{"compound": "C15 HfW2", "space_group": "Fd-3m, #227", "method": "PET-OMAD-S (machine-learned potential)", "volume per atom [Å³/atom]": 17.9, "experiment": "volume 18.08 Å³/atom (diffraction)"}
{"compound": "moissanite-6H (SiC)", "system": "+2.4% biaxial strain parallel to (11-20)", "method": "PET-OMAD-S+D3(BJ) (machine-learned potential)", "volume per atom [Å³/atom]": 10.6, "experiment": "unstrained SiC (6-layer polytype, P63mc): volume 10.36 Å³/atom (diffraction)"}
{"compound": "rhombohedral TlGaSeTe", "space_group": "R3m, #160", "method": "LDA", "volume per atom [Å³/atom]": 29.3}
{"compound": "tetragonal Cs2OsCl4F2", "space_group": "I4/mmm, #139", "method": "r2SCAN+rVV10", "volume per atom [Å³/atom]": 27.2}
{"compound": "monoclinic Co2PdNb4Se12", "space_group": "C2/m, #12", "method": "r2SCAN+rVV10", "volume per atom [Å³/atom]": 21.3}
{"compound": "RbKCoO3", "space_group": "Aem2", "method": "r2SCAN+U", "volume per atom [Å³/atom]": 19.0}
{"compound": "Cr3Si-type Nb3Si", "method": "PBE", "volume per atom [Å³/atom]": 16.7, "experiment": "Nb3Si (Pm-3m): volume 18.79 Å³/atom (diffraction)"}
{"compound": "tetragonal ordered Mg0.5Hg0.5S", "space_group": "P-4m2, #115", "system": "+2% biaxial strain parallel to (001)", "method": "r²SCAN", "volume per atom [Å³/atom]": 24.4}
{"compound": "orthorhombic TlCdI3", "space_group": "Pnma, #62", "method": "HSEsol", "volume per atom [Å³/atom]": 35.6}
{"compound": "Ti2NiAl3", "space_group": "P63/mmc", "method": "PBE", "volume per atom [Å³/atom]": 15.0}
{"compound": "cubic perovskite CaNiH3", "method": "PBE", "volume per atom [Å³/atom]": 8.8, "experiment": "volume 8.96 Å³/atom (diffraction)"}
{"compound": "rhombohedral Lu2ZrB6", "space_group": "R-3m, #166", "method": "PBE", "volume per atom [Å³/atom]": 10.8}
{"compound": "zinc-blende AlP", "system": "-1.2% biaxial strain parallel to (001)", "method": "PET-MAD-S 1.6 (machine-learned potential)", "volume per atom [Å³/atom]": 20.3}
{"compound": "trigonal Zr2TiN3", "space_group": "P-3m1, #164", "method": "PBE", "volume per atom [Å³/atom]": 11.3}
{"compound": "orthorhombic MnCrO4", "space_group": "Pca21, #29", "method": "r2SCANh", "volume per atom [Å³/atom]": 9.6, "experiment": "MnCrO4 (Cmcm): volume 12.84 Å³/atom (298 K, diffraction)"}
{"compound": "tetragonal ordered Ga0.5Al0.5Sb", "space_group": "P-4m2, #115", "method": "PBE+D3(BJ)", "volume per atom [Å³/atom]": 29.2}
{"compound": "triclinic Sr2CoSbO6", "space_group": "P-1, #2", "method": "r2SCAN+U", "volume per atom [Å³/atom]": 12.4}
{"compound": "tetragonal LiPd4H4", "space_group": "I4/m, #87", "method": "r²SCAN", "volume per atom [Å³/atom]": 9.4}
{"compound": "tetragonal CuAlSi2P4", "space_group": "I-4, #82", "method": "HSE06", "volume per atom [Å³/atom]": 18.5}
{"compound": "triclinic Ca7Fe2O10", "space_group": "P-1, #2", "method": "r2SCAN+U", "volume per atom [Å³/atom]": 13.8}
{"compound": "trigonal In3P2As", "space_group": "P3m1, #156", "system": "ordered P3m1 structure with 33% unlike-atom pairs", "method": "GFN1-xTB (tight binding)", "volume per atom [Å³/atom]": 27.1}
{"compound": "CeCoC2", "space_group": "Amm2", "method": "r²SCAN", "volume per atom [Å³/atom]": 12.8}
{"compound": "trigonal Mg2PbAs2", "space_group": "P-3m1, #164", "method": "r2SCAN+rVV10", "volume per atom [Å³/atom]": 24.3}
{"compound": "zinc-blende ZnS", "method": "LDA", "volume per atom [Å³/atom]": 18.5, "experiment": "volume 19.78 Å³/atom (diffraction)"}
{"compound": "rhombohedral TlPF6", "space_group": "R-3m, #166", "method": "r²SCAN", "volume per atom [Å³/atom]": 14.7, "experiment": "TlPF6 (Pa-3): volume 15.64 Å³/atom (diffraction)"}
{"compound": "orthorhombic SrTaCrB6", "space_group": "Imm2, #44", "method": "r²SCAN", "volume per atom [Å³/atom]": 10.6}
{"compound": "tetragonal Na2Zn(N3)4", "space_group": "I-42m, #121", "method": "r²SCAN", "volume per atom [Å³/atom]": 19.2}
{"compound": "TmRu2Al", "space_group": "Fm-3m", "method": "PBEsol", "volume per atom [Å³/atom]": 15.5}
{"compound": "OsSb2", "space_group": "Pnnm", "method": "PBE", "volume per atom [Å³/atom]": 22.1, "experiment": "volume 21.24 Å³/atom (298 K, diffraction)"}
{"compound": "B2 RhY", "space_group": "Pm-3m, #221", "method": "PET-OMAD-S (machine-learned potential)", "volume per atom [Å³/atom]": 19.3, "experiment": "volume 19.77 Å³/atom (diffraction)"}
{"compound": "hexagonal ZrRu2", "space_group": "P63/mmc, #194", "method": "r²SCAN", "volume per atom [Å³/atom]": 16.4, "experiment": "volume 16.23 Å³/atom (diffraction)"}
{"compound": "Tl2SnBr2F4", "space_group": "C2/m", "method": "r2SCAN+rVV10", "volume per atom [Å³/atom]": 22.3}